Calculated properties

compound & space group & case & functional & remark & result & experiment \\
\hline
NbW$_{2}$MoS$_{8}$ & Pmm2 & +3.6% shear deformation between [001] and [100] & TASK & - & computed E$_{g}$ 0.0 eV & - \\
ZrN & P-62m & +1.2% (0001) biaxial strain & hybrid DFT (HSE06) & - & average volume per atom 13 Å³ per atom & unstrained ZrN (Fm-3m): volume 11.99 Å³/atom (diffraction) \\
CaYAgTe$_{3}$ & Pnma & - & r2SCAN+rVV10 & - & average Bader volume per Ag atom 21.0 Å3; average Bader volume per Ca atom 15.2 Å3; average Bader volume per Y atom 16.1 Å3; average Bader volume per Te atom 41.7 Å3 & - \\
Ag$_{2}$CdSnSe$_{2}$S$_{2}$ & Fmm2 & - & HSE06 + spin-orbit coupling & - & intrinsic conductivity normalised by the relaxation time τ at 600 K 0.00058 ×10¹⁸ per Ω m s; intrinsic conductivity normalised by the relaxation time τ at 900 K 0.022 ×10¹⁸ per Ω m s & - \\
CaAuScSe3 & P21/m & - & r2SCAN + spin-orbit coupling & The undoped crystal's own electrons and holes change the coefficient by 10 μV/K or more up to 10¹⁹ per cm³ at 300 K, up to 10²⁰ at 600 K and up to 10²⁰ at 900 K, and the second set's often at heavier doping and lower temperature too. Those values hang on the gap, and on giving electrons and holes the same relaxation time. r2SCAN usually makes a gap too narrow. HSE06 gives these bands a gap of 0.18 eV & relaxation-time-normalized electrical conductivity of the undoped crystal along its most conductive axis at 300 K 3.4 ×10¹⁸ per Ω m s; relaxation-time-normalized electrical conductivity of the undoped crystal along its most conductive axis at 600 K 8.8 ×10¹⁸ per Ω m s; relaxation-time-normalized electrical conductivity of the undoped crystal along its most conductive axis at 900 K 14 ×10¹⁸ per Ω m s; undoped σ/τ along the second-best conducting axis at 300 K 2.2 ×10¹⁸ per Ω m s; undoped σ/τ along the second-best conducting axis at 600 K 6.0 ×10¹⁸ per Ω m s; undoped σ/τ along the second-best conducting axis at 900 K 9.8 ×10¹⁸ per Ω m s & - \\
CaHfPt$_{2}$ & Fm-3m & - & DFT (r2SCAN) & - & average volume per atom 19 Å³ per atom & - \\
CaAg$_{4}$Ga$_{2}$ & P4$_{2}$/mnm & - & DFT (r2SCAN) & - & bulk modulus B 79 GPa & - \\
Ce2NiCrS5 & Cmc21 & - & DFT (r2SCAN) & - & average volume per atom 20 Å³ per atom & - \\